DFT results

| crystal | space group | case | measured | functional | cell volume per atom [A^3/atom] |
|---|---|---|---|---|---|
| Pb$_2$Cd$_3$SnS$_6$ | P3m1 | - | - | LDA | 21 |
| NbWSe$_4$ | Cm | - | - | r²SCAN+rVV10 | 21 |
| Zr$_2$PdGe$_2$ | C2/m | - | - | r2SCAN | 18 |
| Rb$_4$CeY$_3$Te$_8$ | R$\bar{3}$m | - | - | r²SCAN+rVV10 | 38 |
| Ti$_3$Zn$_5$ | Pmmm | - | - | PBEsol | 15 |
| Ag$_6$PuF$_{12}$ | R$\bar{3}$ | - | - | r2SCAN | 16 |
| ordered Zr$_{0.5}$Ti$_{0.5}$Zn | P4/mmm | - | - | r2SCAN | 17 |
| C27H41NO8S | P1 | - | - | r²SCAN+rVV10 | 9 |
| UW$_2$Se$_6$ | Cm | - | - | HSE06+D3 | 21 |
| V0.75Ti0.25O2 | C2/m | random alloy | - | r²SCAN+U | 12 |
| C$_6$H$_7$Br$_2$NO | P2$_1$/c | - | volume 12.66 Å³/atom (120 K, diffraction) | r²SCAN+rVV10 | 12 |
| ZrSn$_2$Cl$_8$ | C2/m | - | - | r²SCAN+rVV10 | 28 |
| Ni3Mn2Ti(PO4)6 | P1 | - | - | r²SCAN+U | 12 |
| La$_4$YON$_4$ | R$\bar{3}$m | - | - | r²SCAN+rVV10 | 17 |
| Ti$_3$Ir$_2$ZnGa$_2$Al | Amm2 | - | - | r2SCAN | 15 |
| β-zinc molybdenum oxide | - | - | ZnMoO4 (P-1): volume 14.27 Å³/atom (diffraction) | PET-OMAD-S (machine-learned potential) | 11 |